Computed values

We ran DFT-PBEsol on ScTaCo₂Bi₂ [I4̄2d] and found that its volume is 18.5 Å³ per atom.
We ran DFT-PBEsol on Al₂Ga₃N₃O₃ [Pmm2] and found that its volume is 11.9 Å³ per atom.
When Ga₂Te₅ [Cmc2₁] is calculated with rVV10, the volume is 33.3 Å³ per atom.
When Ca₃Bi₂Sb [P6₃/mcm] is calculated with r2SCAN+rVV10, the volume is 33.5 Å³ per atom.
When Tl4CsH5 [R-3m] is calculated with DFT-r2SCAN, the volume is 19.9 Å³ per atom.
When SrCoRuGe₂ [I4̄m2] is calculated with AM05, the volume is 17.9 Å³ per atom.
In experiments on KPb2Cl5 (P21/c), the volume is 27.44 Å³/atom (diffraction). We ran revPBE+D3 on KPb2Cl5 [P21/c] (remark: it relaxed far from the starting structure) and found that its volume is 27.5 Å³ per atom.
When La4RuAg [F-43m] is calculated with DFT-r2SCAN, the volume is 29.1 Å³ per atom.
When Al₂Tl₂TeSe₃ [P3m1] is calculated with DFT-HSE06, the volume is 25.2 Å³ per atom.
When MnCu₄Hg₅ [P4/mmm] ((001)-plane biaxial strain: -1.2%) is calculated with DFT-PBEsol, the volume is 16.0 Å³ per atom.
We ran r2SCAN+U on Li₄PbNiO₆ [C2] and found that its volume is 9.5 Å³ per atom.
We ran SCAN on Fr₂KScCl₆ [Fm3̄m] and found that its volume is 32.5 Å³ per atom.